Formula; Symmetry; System; Method; Result; experiment
SrAlSiH; P3m1; -; HSE; calculated band gap 1.1 eV; band gap = 0.63 eV (powder, optical absorption)
Hg2PdCl7; P-1; -; HSE; calculated least direct gap 0.87 eV; -
AlKCs2Cl6; Fm-3m, No. 225; -; r2SCAN+rVV10; net magnetic moment 0.0 μB per atom; -
Li5Sn; Cmcm; -; r²SCAN; "shear modulus 20 GPa; Young's modulus 48 GPa"; -
Zn4Te3Se; P-43m, No. 215; -; GGA-PBEsol; formation energy -0.5 eV per atom; -
MnSr2TlO5; Ima2, No. 46; -; a study of an altermagnet's splitting in HSE06 (with r2SCAN+U's k-mesh correction); mean altermagnetic splitting in HSE06 0.027 eV; -
scheelite strontium tungstate; I4_1/a, No. 88; -; PET-OMAD-S (machine-learned potential); "elastic constant C44 29.81 GPa; Poisson's ratio (Hill average) 0.310; longitudinal speed of sound in a polycrystal 4.136 km/s; transverse speed of sound in a polycrystal 2.168 km/s; elastic Debye temperature 296.6 K"; -
Cu2PtNi; I4/mmm, No. 139; -; optB88-vdW; mean Fermi velocity 3.137 10⁵ m/s; -
Ir2Ta; Cmcm, No. 63; -; r²SCAN; calculated band gap 0.0 eV; -
Ca2LiSi3; Fmmm, No. 69; -; r²SCAN; net magnetic moment 0.0 μB per atom; -
BaV2H6; Fd-3m; double counting: following, kelvin: 600; PBEsol+DMFT at 600 K; magnetic ions' share of the states at the poorer edge of the gap by DMFT, taken as 0 if there is no gap or a wide band sets it 81 %; -
FeLi2CsF6; R-3m, No. 166; -; r2SCAN+U; calculated least direct gap 4.17 eV; -
FeNaK3Cl6; P2_1/m, No. 11; -; r2SCAN+U+rVV10; "density 1.50 g/cm³; energy above competing phases 134 meV/atom"; FeNaK3Cl6 (rinneite, R-3c): density = 2.35 g/cm³ (specific gravity)
zinc-blende AlAs; F-43m; -1% biaxial strain in the (111) plane; GFN1-xTB (tight binding); "energy relative to the unstrained cell 1.863 meV/atom; mean in-plane stress, positive in tension -1.368 GPa"; -
Al2Zn10Y; Immm, No. 71; -; r2SCAN+rVV10, from the Fermi surface; mean plasma frequency 5.25 eV; -
cesium monouranate; I4/mmm, No. 139; -; r2SCAN+rVV10; formation energy -2.9 eV per atom; formation enthalpy = -461 kcal/mol (298 K)